First-principles data

DFT (r2SCAN) gives HfPd2In (P4/mmm) a volume of 18.1 Å³ per atom.

r2SCAN+rVV10 gives Na2CeBr6 (R-3) a volume of 31.7 Å³ per atom.

r2SCAN+rVV10 predicts that NaAlTe3 (P21/c) has a volume of 33.7 Å³ per atom.

DFT (r2SCAN) predicts that BaPbHf₂O₆ (Pmm2) has a volume of 14.3 Å³ per atom.

DFT (r2SCAN) gives Co₅ZnAl₂B₂ (P4/mbm) a volume of 10.0 Å³ per atom.

WC predicts that rock-salt AlN (under biaxial strain of -0.5% in the (001) plane) has a volume of 8.3 Å³ per atom. Experiment gives unstrained AlN (P63mc) a volume of 10.43 Å³/atom (diffraction).

PET-OMat-S (machine-learned potential) predicts that TlAsTe₂ (R3m) has a volume of 31.5 Å³ per atom.

DFT (r2SCAN) predicts that ordered Cd₀.₇₅Hg₀.₂₅Se (Pm) (under biaxial strain of -1.2% in the (100) plane) has a volume of 28.7 Å³ per atom.

DFT (r2SCAN) gives Pu₅Pb₃ (I4/mcm) a volume of 29.4 Å³ per atom.

DFT (r2SCAN) gives BaSrHgP₂ (Cmc2₁) a volume of 28.6 Å³ per atom.

DFT (PBEsol) predicts that kyanite (Al2SiO5) (P-1) (+2% biaxial strain in the (001) plane) has a volume of 9.5 Å³ per atom. Experiment gives unstrained Al2SiO5 (P-1) a volume of 9.17 Å³/atom (diffraction).

DFT-LDA gives Lu₂SbTe (P4/mmm) a volume of 25.7 Å³ per atom.

r2SCAN+U gives K₂CuNiO₄ (Fdd2) a volume of 19.6 Å³ per atom.

OFR2 gives LaPdZnGe2 (I-4m2) a volume of 18.9 Å³ per atom.

rVV10 gives SiGe₅P₆ (Cm) a volume of 22.4 Å³ per atom.

hybrid DFT (HSE06) gives Pd5Sn (C2/m) (-1.5% biaxial strain in the (010) plane) a volume of 15.4 Å³ per atom.

r2SCAN+rVV10 predicts that CuGePTe (R3m) has a volume of 22.8 Å³ per atom.

hybrid DFT (HSE06) gives InGa6As7 (R3m) (-1.6% biaxial strain in the (0001) plane) a volume of 23.0 Å³ per atom.

DFT (r2SCAN) predicts that YPdF7 (P21/c) has a volume of 13.7 Å³ per atom.

DFT (r2SCAN) gives Ba4Nb14O23 (Cmmm) a volume of 13.2 Å³ per atom. In the lab, it shows a volume of 13.10 Å³/atom (diffraction).

DFT (r2SCAN) predicts that Cu2ZnGeS4 (P-42m) has a volume of 18.5 Å³ per atom.

DFT (r2SCAN) gives Lu2Co2Al (Immm) a volume of 17.5 Å³ per atom.

DFT (r2SCAN) gives MnTiS₂ (P-6m2) a volume of 15.9 Å³ per atom.

r2SCAN+rVV10 predicts that Ba₆Sb₂PN (P2₁/c) has a volume of 37.5 Å³ per atom.

DFT (r2SCAN) predicts that Y₂ScCu₃O₆ (C2/m) has a volume of 14.4 Å³ per atom.

WC predicts that BSiGeP (Cc) has a volume of 15.9 Å³ per atom.

PET-OMat-S (machine-learned potential) gives CdAg4As2 (R-3m) a volume of 19.4 Å³ per atom.

DFT (PBEsol) gives Sr₃PbCu₂O₆ (P-1) (P-1 site ordering, fraction of unlike pairs = 39%) a volume of 14.3 Å³ per atom.

DFT (r2SCAN) gives Zn₆InGa₈ (R-3) a volume of 17.6 Å³ per atom.

r2SCAN+U gives Sr₇CaCo₃Fe₅O₂₄ (Cm) a volume of 11.3 Å³ per atom.

DFT (PBEsol) gives L12 Cu3Al (Pm-3m) a volume of 11.9 Å³ per atom.

r2SCAN+rVV10 predicts that NiPt₃Si₈ (Pm-3m) has a volume of 15.2 Å³ per atom.